DFT results

orthorhombic Cu₆SiGe (Pmm2), uniaxial strain ∥ [100]: -3% / BEEF-vdW / DOS within ~0.2 eV of EF 0.272 states/eV per atom
Pb4Zr3TiO12 (Pm) / HSEsol / calculated electronic band gap 3.83 eV
CuAl2O4 (Cm) / r2SCAN / Al–O nearest-neighbor distance 1.80 Å / Cu–O nearest-neighbor distance 1.89 Å
Na2NiO3 (C2/m) / r2SCAN / magnetic moment per atom 0.00 μB per atom
3R-moly disulfide, at p = 2 GPa / GFN1-xTB (tight binding) (remark: doubtful: it relaxed to a cell whose proportions differ from the given one's by over 8%) / average volume per atom 17.2 Å3/atom [measured: MoS2 (R3m) at ambient pressure: volume = 17.73 Å³/atom (diffraction)]
rhombohedral In₄Bi₃ (R3̄), point defect V_In⁰ (site 2 of 3), supercell of 28 atoms, under indium-rich conditions / r²SCAN+SOC (remark: doubtful: it includes the strain energy of another functional's geometry) / E_form 0.20 eV
tetragonal LiMnInF₆ (P4₂nm) / r²SCAN+U / 300 K effective density of valence-band states NV 1.5e+21 per cm³ / spacing between the uppermost valence band and the next one of like spin 0.00 eV / splitting between the highest spin-up and highest spin-down valence states 2.94 eV
orthorhombic SeOH₂ (Pca2₁), at p = 6 GPa / HSE06+D3 / maximum first-shell bond length around selenium 1.482 Å / relative volume variation -25.41 %
monoclinic CrAsS₂ (C2/m) / PBEsol (remark: doubtful: it relaxed to a cell whose proportions differ from the given one's by over 8%) / average volume per atom 18.2 Å3/atom
Lu2Ge2O7 (C2/m), electrons / r²SCAN + spin-orbit coupling / thermopower at 600 K for a doping level of 1e+18 cm⁻³ -470 μV/K / thermopower at 600 K for a doping level of 1e+19 cm⁻³ -276 μV/K / thermopower at 600 K for a doping level of 1e+20 cm⁻³ -108 μV/K
Cu3Au-type PtCu₃, at a temperature of 300 K / r2SCAN / size of cubic forces relative to harmonic forces in per cent for classical thermal motion 19 / percentage of the inverse lifetime of heat-carrying phonons due to four-phonon collisions 8 / percent of lattice heat conduction due to interband phonon tunneling 2
tetragonal LaIrGeO (P4/nmm) / HSE06 / calculated electronic band gap 0.00 eV
orthorhombic SrCaZn₂ (Pmc2₁) / r2SCAN / average Bader charge of Sr 1.26 e / average Bader charge of Ca 1.30 e / average Bader charge of Zn -1.28 e
β-Al0.75Ga1.25O3/β-Al0.25Ga1.75O3 on β-Al0.75Ga1.25O3(010) / a dielectric-dependent hybrid + spin-orbit coupling (remark: this method failed a lab check: barrier for holes) / valence band offset ΔEv (positive if lower in β-Al₀.₂₅Ga₁.₇₅O₃) 0.008 eV
TiPtO4 (I41md) / SevenNet-l3i5 (machine-learned potential) / average volume per atom 11.1 Å3/atom
orthorhombic NaInNpS₄ (Imma) / r²SCAN+rVV10 / magnitude of the Np spin magnetic moment with spin-orbit coupling 2.80 Bohr magnetons